Simulation summary

| Compound | Space group | Case | Method | Remark | Resistivity at 300 K [μΩ cm] | measured |
|---|---|---|---|---|---|---|
| TiZn2Sn | P4/mmm | - | r²SCAN | - | 9.8 | - |
| MgIr₂Sn₂ | P3̄m1 | - | r²SCAN | - | 14.2 | - |
| LaZnPN | R3m | - | GGA-PBEsol | - | 70.9 | - |
| YPt₃B | P4mm | - | r²SCAN | - | 9.4 | - |
| BaZn₅ | Cmcm | - | r²SCAN | - | 33.0 | - |
| EuAu₂Ge₂ | I4/mmm | - | GGA-PBEsol | - | 25.0 | - |
| RhCu₂In | I4̄m2 | - | GGA-PBEsol | - | 7.4 | - |
| NiAl₅ | C2/m | - | GGA-PBEsol | - | 8.2 | - |
| ScZrSnC | P63mc | - | r²SCAN | - | 18.0 | - |
| Y₂ZnAl₃ | P3m1 | - | GGA-PBEsol | - | 39.9 | - |
| zeta-V₄C₃ | - | - | r²SCAN | - | 33.5 | - |
| Au₂Sn | I4/mmm | - | GGA-PBEsol | - | 11.8 | - |
| NdPdAs | P6₃/mmc | - | r²SCAN | - | 89.0 | - |
| Y₂MgAg₃ | P3̄m1 | - | r²SCAN | - | 56.0 | - |
| SrPd₂SnSi | P4/nmm | - | PBEsol + SOC | - | 30.0 | - |
| Pt₅AgP | P4/mmm | - | PBEsol + SOC | - | 27.0 | - |
| CsCl-type ScCu | - | - | r²SCAN | - | 23.0 | - |
| Nb2CTeS | P3m1 | - | PBEsol + SOC | - | 100.0 | - |
| Ta₃Nb | Cmcm | - | r²SCAN | - | 21.0 | - |
| La2CdCuSi2 | P-6m2 | - | r²SCAN | doubtful | 198.8 | - |
| A15 Nb₃Sb | - | +2.4% isotropic strain within the (110) plane | r²SCAN | - | 80.1 | unstrained Nb3Sb (Pm-3n): resistivity = 72 μΩ cm (single crystal, 300 K, four-probe ac) |
| Sc₂Ga₂Te | R3̄m | - | r²SCAN | - | 24.0 | - |
| hcp rhenium | P6₃/mmc | - | PBEsol + SOC | - | 14.0 | resistivity = 19.3 μΩ cm (hcp, 293 K) |
| LaZn₃Ge | I4mm | - | GGA-PBEsol | - | 24.3 | - |
| LaRuC2 | Amm2 | - | GGA-PBEsol | - | 62.4 | - |
| CaRhAl4Si2 | P4/mmm | - | GGA-PBEsol | - | 26.1 | - |
| HfPdGa | P6̄2c | - | r²SCAN | - | 220.0 | - |
| TaNiGa | I4mm | - | GGA-PBEsol | - | 15.5 | - |
| LuNi₂Ge₂ | I4/mmm | - | r²SCAN | - | 23.0 | - |
| HfRh₂ | Cmmm | - | r²SCAN | - | 15.3 | - |
| TiV₂RuN₄ | P3̄m1 | - | GGA-PBEsol | - | 33.8 | - |
| TbCo₂Si₂ | I4/mmm | - | r²SCAN | - | 13.0 | - |